First-principles data

Ti5VSe10 (P-1) / HSE06 / calculated energy gap: 0.0 eV
Sc2PdSi2 (C2/m), +2.4% uniaxial strain along [001], other dimensions held / MS0 / calculated energy gap: 0.0 eV
stannite Cu2HgGeS4 (I-42m) / HSE06 / calculated energy gap: 1.1 eV [experimental value: Cu2HgGeS4 (high-temperature orthorhombic, Pmn21): band gap 1.6 eV]
Lu2Y2GaN5 (R-3m) / HSE06 / calculated energy gap: 1.4 eV
Li7Mn5O12 (P2/m) / HSE06 / calculated energy gap: 0.0 eV
GeBiSe3 (R-3), on the lattice of SiBiSe3 / r2SCAN+D3(BJ) (remark: doubtful: two programs disagree under rev-vdW-DF2) / calculated energy gap: 0.7 eV
KBiHf2O6 (R3) / HSE12s / calculated energy gap: 5.2 eV
MnP-type PdSi, at 4.5 GPa / optPBE-vdW / calculated energy gap: 0.0 eV [experimental value: PdSi (B31, Pnma) at ambient pressure: band gap 0 eV (a metal, no gap)]
SiSb4 (P2/c) / r2SCAN+rVV10 / calculated energy gap: 0.0 eV
Ca3SrTa2O9 (P63/m) / DD-PBE0+SOC / calculated energy gap: 7.4 eV
Sm3(BO3)S3 (P-1) / HSE06 (remark: 4f levels left out) / calculated energy gap: 2.3 eV
Ga5Sb3Se3 (Pmm2), on the lattice of Al5Sb3Se3 / HSE06 / calculated energy gap: 0.8 eV
AgFeS2 (I-4) / r2SCAN / calculated energy gap: 0.8 eV [experimental value: AgFeS2 (I-42d): band gap 0.88 eV (nanostructure, optical measurements on nanowire ensembles)]
SbAlO3 (Pm-3m) / WC / calculated energy gap: 1.1 eV
Cs3At2IBr3Cl3 (Cm), on the lattice of Fr3At2IBr3Cl3 / TASK / calculated energy gap: 2.7 eV
Tl2MnGeCl6 (R-3), (10-10) facet, 8.3 Å film / r2SCAN (remark: not the ground state; doubtful: the cells may differ in a second way, such as a distortion that only some of them made, so their differences needn't come from the stated change) / calculated energy gap: 3.1 eV
LaCuOTe (P4/nmm) / LDA / calculated energy gap: 1.0 eV [experimental value: band gap 2.31 eV (298 K, bulk sample)]
Sr3MoO6 (R-3) / HSE06 / calculated energy gap: 3.9 eV
pseudobrookite-type Sc2TiO5 / GW (G0W0@r2SCAN) / calculated energy gap: 5.4 eV
LiHfPtAl (F-43m) / HSEsol / calculated energy gap: 1.9 eV
LiHgO (C2/m) / HSE06 / calculated energy gap: 2.3 eV
YNiSiN (P4/nmm) / HSE06 / calculated energy gap: 0.0 eV
Zn2HgSe2Te (Cm) / HSE06 / calculated energy gap: 1.2 eV
Na2Ca3PuS6 (C2/m) / HSE06 / calculated energy gap: 1.8 eV